r2SCAN+rVV10 run on amorphous B-Si-Ti-O (cation ratio B:Si:Ti = 41:40:19) (remark: a learned potential made the glass) finished: κ_min (Cahill-Pohl, 300 K) = 0.89 W m-1 K-1, high-temperature amorphous limit of thermal conductivity (Cahill–Pohl) = 0.98 W m-1 K-1, speed of sound (longitudinal) = 4.56 km s⁻¹, shear wave speed = 2.70 km s⁻¹
hybrid DFT (HSE06) run on Ag2ScGe [P4/mmm, #123] finished: density of states within about 0.2 eV of the Fermi energy = 0.461 states/eV per atom, G_VRH = 31.99 GPa, Hill-averaged Young's modulus = 85.28 GPa, c11 = 127.1 GPa, c12 = 100.5 GPa, c13 = 60.85 GPa
DFT (r2SCAN) run on Ho4Ir7Ge6 [Im-3m, #229] (remark: 4f moments left out) finished: net magnetization = 0.00 μB/atom
HSE06 with spin–orbit coupling run on Sb2AsSe2 [C2/m, #12], conduction-band electrons finished: Seebeck coefficient S at T = 600 K and doping concentration 1e+18 cm⁻³ = -234 μV K⁻¹, Seebeck coefficient S at T = 600 K and doping concentration 1e+19 cm⁻³ = -279 μV K⁻¹, Seebeck coefficient S at T = 600 K and doping concentration 1e+20 cm⁻³ = -132 μV K⁻¹, Seebeck coefficient S at T = 600 K and doping concentration 1e+21 cm⁻³ = -48 μV K⁻¹
r2SCAN's bands fitted to HSE06's (with spin-orbit coupling) run on AgScSe2 [P3m1, #156], temperature: 300, bands: hse06, carriers: electrons, doping: 19 finished: E_CBM − E_VBM of the bands used (HSE06+SOC) = 1.92 eV
PET-OMat-S (machine-learned potential) run on BaY2Si6 [R-3m, #166] finished: c44 = 43.03 GPa, Voigt-Reuss-Hill Poisson ratio ν_VRH = 0.387
DFT (r2SCAN) run on SrPdGa4 [Pmma, #51] finished: perceptual lightness L* = 84, CIE a* = -1, b* = -2, C* value in CIELAB color space = 2
rev-vdW-DF2 run on SeO2 [Pmc21], at 4 GPa finished: V/N = 12.7 Å3/atom; vs expt.: SeO2 (P42/mbc) at ambient pressure: volume = 14.75 Å³/atom (286 K, diffraction)
r2SCAN+rVV10 run on SbO(PO4) [C2/c, #15] finished: V/N = 12.3 Å3/atom; vs expt.: volume = 12.35 Å³/atom (diffraction)
r2SCAN0 run on Hg3S2Se [R3m, #160], at the lattice parameters of Cd3S2Se finished: calculated smallest direct gap = 0.899 eV
a model fitted to full electron-phonon transport (PBEsol, on bands fitted to HSE06's) run on ilmenite-type LiNbO3 [R-3] finished: maximum p-type power factor (direction-averaged, from a model fitted to full matrix elements) = 16 μW/(cm K²)
DFT (r2SCAN) run on GdCu2Zn3 [P6/mmm, #191] finished: shortest Cu–Zn bond length = 2.55 Å, shortest Gd–Cu bond length = 2.97 Å